Computed values

Calculations on Ru2O5 [C2/m, monoclinic] with BEEF-vdW yield an E_f of -0.85 eV atom⁻¹.
With r2SCAN, we obtain for ZnSr [Pm-3m, cubic] an unscreened free-carrier plasma energy ħω_p of 5.07 eV, a lowest plasmon energy of 9.45 eV, a plasmonic quality factor −ε1/ε2 at 633 nm of 0.62, a solar-weighted absorptance of an optically thick sample of 31 %, a fraction of daylight transmitted by a 10-nm-thick film of 39 % and an average interband dielectric loss factor ε″ over the 800–2500 nm band of 26.
With r2SCAN+rVV10, we obtain for SnHgCu2Te2S2 [Fmm2, orthorhombic] a Te-site Vzz of -37.7 ×10²¹ V/m², a quadrupole asymmetry parameter for tellurium of 0.97, a S-site Vzz of 9.33 ×10²¹ V/m², a quadrupole asymmetry parameter for sulfur of 0.06, a size of the S NMR quadrupolar coupling CQ of 15.7 MHz and a highest nuclear quadrupole resonance frequency of sulfur of 7.83 MHz.
With r2SCAN+rVV10 with HSE06 band edges, we obtain for Zr on Sc's site in ScSbTe3 [Pnma] a (+/0) defect level above the top of the valence band of 0.95 eV, a (+/0) defect level below the bottom of the conduction band of 0.20 eV, a (0/-) defect level above the top of the valence band of 1.14 eV and a (0/-) defect level below the bottom of the conduction band of 0.01 eV.
Calculations on F on the O site (FO) in wollastonite (CaSiO3) [P-1, triclinic] (Wyckoff position 2i (0.24, 0.63, 0.52), at the chemical potential limit that most favours the defect) with r2SCAN with HSE06 band edges yield a formation energy with the Fermi level at midgap of 0.45 eV.
Calculations on SnBa2O4 [Pbam, orthorhombic] with r2SCAN+rVV10 yield a mean atomic volume of 16.6 A^3/atom. Experiment gives SnBa2O4 (I4/mmm) a volume of 16.17 Å³/atom (diffraction).
Calculations on Pu2MnLi3S6 [C2/m, monoclinic] with r2SCAN yield a magnitude of the spin contribution to the manganese magnetic moment in the presence of SOC of 4.39 Bohr magnetons, a magnitude of the spin contribution to the plutonium magnetic moment in the presence of SOC of 4.13 Bohr magnetons and a net spin magnetic moment including spin–orbit interaction of 3.70 μB per formula unit.
With HSE06, we obtain for C11H9ClN2 [P-1, triclinic] a theoretical Eg^dir of 3.75 eV and a theoretical electronic band gap Eg with SOC included of 3.67 eV.
Calculations on Zn5TiMg4 [P4/mmm, tetragonal] with r2SCAN yield a density of states at the Fermi energy of 0.38 per eV per atom.
With r2SCAN, we obtain for Rh2Sc3Si3 [Cmcm, orthorhombic] a K0 of 138 GPa.
With HSE06, we obtain for C4H7ClN2Na2O4S [Imma] a theoretical VBM–CBM gap of 3.85 eV.
With TM, we obtain for HfPtO4 [I41md] a direction-averaged hole mass mh (harmonic mean) of 1.596 m0.
With r2SCAN+U, we obtain for CrAg3Cl2F6 [C2/m, monoclinic] an E_f of -1.68 eV atom⁻¹.
Calculations on GaCr3S5 [P1] with r2SCAN yield a normalized first moment of the occupied S 3p projected density of states about the VBM of -3.32 eV.
Calculations on Sn2Rh [Fm-3m, cubic] (-2% (001) biaxial strain) with r2SCAN (remark: without LO-TO splitting) yield a highest-frequency Γ mode without LO–TO splitting of 170 cm⁻¹.
With r2SCAN+rVV10, we obtain for PdFe2S4 [C2/m, monoclinic] a net magnetic moment μ of 0.00 μ_B/atom.
With r2SCAN, we obtain for CoSi [C2/m, monoclinic] an electronic DOS in a window of about ±0.2 eV centered on the Fermi energy of 0.701 states/eV per atom, an average band velocity magnitude at EF of 3.719 10⁵ m/s, a VRH shear modulus G of 49.42 GPa, a Young's modulus (Voigt–Reuss–Hill average) of 137.1 GPa, an isotropic Poisson ratio (VRH) of 0.386 and an isotropic aggregate VP of 6.636 km s⁻¹.
Calculations on AlTe [Fm-3m, cubic] with WC yield a mean atomic volume of 24.9 A^3/atom.
With PBEsol, we obtain for In3Nb5 [Cmmm, orthorhombic] (remark: without LO-TO splitting) a highest-frequency Γ mode without LO–TO splitting of 239 cm⁻¹.
Calculations on Ba on the Cs site (BaCs) in FeNaCs2Br6 [I4/mmm, tetragonal] (site fraction 1/6) with PBEsol (remark: not the ground state) yield a total spin magnetic moment of the cell of 14 Bohr magnetons and a largest atomic spin magnetic moment of 3.766 Bohr magnetons.
Calculations on Sr2BaSbN [P4/mmm, tetragonal] with r2SCAN+rVV10 yield a density of states at the Fermi energy of 0.023 per eV per atom.
Calculations on Li on the Zn site (LiZn) in Al2ZnSe4 [I-4, tetragonal] (Δμ at the growth limit of lowest defect ΔHf) with r2SCAN with HSE06 band edges (remark: further charges may be stable) yield an E_f(q = 0, EF = E_VBM) of 0.88 eV and an E_f(q = -1, EF = E_VBM) of 1.64 eV.
Calculations on AuInSn [Pnma] with r2SCAN yield a Re(ε) at 633 nm of -23 and an ε2 at 633 nm of 34.
With r2SCAN, we obtain for Ru2Sr2P2N [C2/m, monoclinic] an imaginary part of the interband dielectric function at 3 eV of 8.6 and an imaginary part of the interband dielectric function at 5 eV of 6.2.